DFT results

- Bi2SeS2 (R-3m, No. 166): HSE06 calculated minimum direct energy gap 1.56 eV, bandgap calculated with spin–orbit coupling (SOC) 0.81 eV
- SrCuPS4 (I-4): HSE06 calculated minimum direct energy gap 3.21 eV, bandgap calculated with spin–orbit coupling (SOC) 3.14 eV
- Hf2TiO6 (P21/c, No. 14): r2SCAN calculated minimum direct energy gap 3.56 eV
- CsScIn2I6 (R3): r2SCAN+rVV10 calculated minimum direct energy gap 1.58 eV, bandgap calculated with spin–orbit coupling (SOC) 1.52 eV
- Li2Mg3F8 (Cmce, No. 64): HSE06 calculated minimum direct energy gap 9.42 eV, bandgap calculated with spin–orbit coupling (SOC) 9.34 eV
- CaLa2PtO6 (P21/c): HSE06 calculated minimum direct energy gap 4.07 eV, bandgap calculated with spin–orbit coupling (SOC) 3.98 eV, calculated spin-orbit-corrected direct band-gap energy 3.98 eV
- gamma-bismuth triborate: r2SCAN calculated minimum direct energy gap 4.03 eV, bandgap calculated with spin–orbit coupling (SOC) 3.49 eV [experiment: BiB3O6 (C2): band gap = 4.55 eV (single crystal)]
- SrCoN3 (C2/m): HSE06 calculated minimum direct energy gap 2.00 eV
- CoAuS2 (P63/mmc, No. 194): HSE06 calculated minimum direct energy gap 2.33 eV, bandgap calculated with spin–orbit coupling (SOC) 1.17 eV, calculated spin-orbit-corrected direct band-gap energy 2.31 eV
- K3Dy2YO6 (C2/m, No. 12): HSE06 (remark: 4f levels left out) calculated minimum direct energy gap 5.67 eV
- Fr2NaNpCl6 (Fm-3m, No. 225): HSE06 calculated minimum direct energy gap 3.77 eV
- Ca2CeThP4 (P2/m, No. 10): HSE06 calculated minimum direct energy gap 0.98 eV, bandgap calculated with spin–orbit coupling (SOC) 0.94 eV, calculated spin-orbit-corrected direct band-gap energy 0.95 eV